AlBP2 (010) surface (Cm, monoclinic), film thickness 8.3 Å by DFT (r2SCAN) => calculated band gap 0.00 eV
KCoO2 (I-42d, tetragonal) by r²SCAN+U => ΔEf -1.42 eV per atom
indium antimonate (011) surface (P2_1/c, monoclinic) by band alignment in G0W0 (on r²SCAN's bands) => surface IP (G0W0) 9.27 eV, electron affinity χ of the lowest-energy surface from G_0W_0 6.04 eV
KH3TeO4 (P2_1, monoclinic) by r²SCAN+rVV10, at 0 K, by one route => Psp 51.6 μC cm⁻²
WTeSe (Pm, monoclinic) by hybrid DFT (HSE06) => calculated band gap 1.51 eV
LaPaN2Se (P3m1, trigonal) by r²SCAN+rVV10 => density ρ 8.16 g/cc, decomposition energy ΔEd (compound minus competing phases) 31 meV atom⁻¹, cohesive energy Ec 6.76 eV per atom
LaLuAl2O6 (P21/m) by DFT (r2SCAN) => volume 10.5 A^3/atom
Mn(OH)Br (P63mc) by r²SCAN+rVV10 => density ρ 4.37 g/cc, decomposition energy ΔEd (compound minus competing phases) -4 meV atom⁻¹, cohesive energy Ec 3.89 eV per atom
GdTa2B6 (P6/mmm) by DFT (PBE) => volume 10.1 A^3/atom
SrCu2Si2 (I4/mmm, tetragonal) by DFT (PBEsol) => DOS within ~0.2 eV of EF 0.319 states/eV per atom, arithmetic mean of the Voigt and Reuss shear moduli 60.87 GPa, VRH-averaged elastic modulus E 150.4 GPa, elastic constant C11 183.3 GPa, elastic constant C12 31.78 GPa, elastic constant C13 63.51 GPa
hexagonal barium zirconium selenide (P6_3/mmc, hexagonal) by hybrid DFT (HSE06) => calculated band gap 0.00 eV
Zn2Pt3O8 (P2/m, monoclinic) by DFT (r2SCAN) => volume 11.7 A^3/atom
zinc-blende AlAs (F-43m) by DFT (r2SCAN) => harmonic mean of the directional hole effective masses 0.264 m_e
CaNb3O6 (P-62m) by DFT (r2SCAN) => density ρ 5.18 g/cc, decomposition energy ΔEd (compound minus competing phases) 25 meV atom⁻¹, cohesive energy Ec 6.71 eV per atom, DOS at EF 0.18 per eV per atom
Na3Co2AlO6 (P-3m1, trigonal) by r²SCAN+U => net spin moment 0.00 Bohr magnetons per atom
Nb2Te3 (C2/m, monoclinic) by r²SCAN+rVV10 => ΔEf -0.54 eV per atom
ScCo2Be (Fm-3m) by DFT (r2SCAN) => volume 11.7 A^3/atom
Hf3F11 (C2, monoclinic) by DFT (r2SCAN) => ΔEf -3.90 eV per atom
CuPa2O6 (Immm) by DFT (r2SCAN) => mean Li half-cell voltage on discharge to 0.05 V 0.64 V, specific capacity for lithium down to 0.05 V 517 mAh/g, ΔV/V0 after Li uptake to a lower cutoff of 0.05 V 54 %
Ti2CuAl (I4/mmm) by DFT-LDA => DOS within ~0.2 eV of EF 1.176 states/eV per atom, average vF 3.210 10⁵ m/s
wurtzite carborundum, shear strain of +1.5% between the [0001] and [11-20] directions by DFT (PBEsol) => lowest ω_opt(Γ) (< 0 if imaginary) 255.7 cm-1, average κL at 300 K 481.8 W m⁻¹ K⁻¹, κL perpendicular to c at 300 K 501.4 W m⁻¹ K⁻¹, κL,c(300 K) 442.6 W m⁻¹ K⁻¹, κl,avg (300 K, no isotope scattering) 542.4 W m⁻¹ K⁻¹; vs experiment: SiC (6H, P63mc): thermal conductivity = 4.9 W/(cm K) (single crystal, in the basal plane, 300 K, n-type, N impurity 1e17 per cm3, longitudinal heat flow); unstrained SiC (6H, P63mc): thermal conductivity = 4.9 W/(cm K) (298 K), thermal conductivity = 273 W/(m K) (single crystal, along c, 300 K, semi-insulating)
platinum diarsenide (Pnnm, orthorhombic) by DFT (PBE) => lowest ω_opt(Γ) (< 0 if imaginary) 93.41 cm-1
LiZrP8 (P-1, triclinic) by DFT (PBEsol) => ΔEf -0.32 eV per atom
TiTaNb2C4 (I-4m2, tetragonal) by PET-OMAD-S (machine-learned potential) (remark: without LO-TO splitting) => top zone-centre optical mode 650 cm-1
TiNbC (R3m, rhombohedral) by MACE-MPA-0 (machine-learned potential) => volume 13.7 A^3/atom
alpha-lithium metaaluminate (R-3m, rhombohedral) by r²SCANh => ΔEf -3.00 eV per atom; vs experiment: LiAlO2 (P41212): formation enthalpy = -1190 kJ/mol (298 K, Kubaschewski's thermochemical tables)
Hf2OsCl2 (P-3m1, trigonal) by the learned potential PET-MAD, at its own relaxed structure and not DFT's => volume after relaxation with a machine-learning potential only 22.35 A^3/atom, ML-potential formation energy at its own relaxed geometry -1.170 eV per atom, energy above the hull after geometry optimization with a machine-learning force field alone 233 meV atom⁻¹
BaPbSe2 (R-3m, rhombohedral) by r²SCAN+rVV10 => calculated band gap 1.94 eV
Si2CGe (Pmn2_1, orthorhombic) by DFT (PBEsol) => ΔEf 0.15 eV per atom
Sr2Hg2FeO5 (R-3m) by r²SCAN+U => density ρ 6.51 g/cc, decomposition energy ΔEd (compound minus competing phases) 71 meV atom⁻¹
rock-salt RbCl (Fm-3m), at 0.5 GPa by DFT (PBEsol) => unit cell dimension a 6.480 angstrom, density ρ 2.952 g/cc, mean nearest-neighbor separation 3.240 angstrom, minimum first-shell distance around Rb 3.240 angstrom, d_max from Rb to its first coordination shell 3.240 angstrom, ΔV/V -2.792 %; vs experiment: RbCl (cubic, Fm-3m) at ambient pressure: density = 2.76 g/cm³ (298 K); RbCl (rock salt, Fm-3m) at ambient pressure: a = 6.54 Å (298 K)
TiTaNbC3 (Imm2, orthorhombic), neutral Nb antisite on the Ti site, 30-site supercell, all Δμ = 0 relative to the elemental phases by vdW-DF-cx (remark: doubtful: it includes the strain energy of another functional's geometry) => formation enthalpy 1.07 eV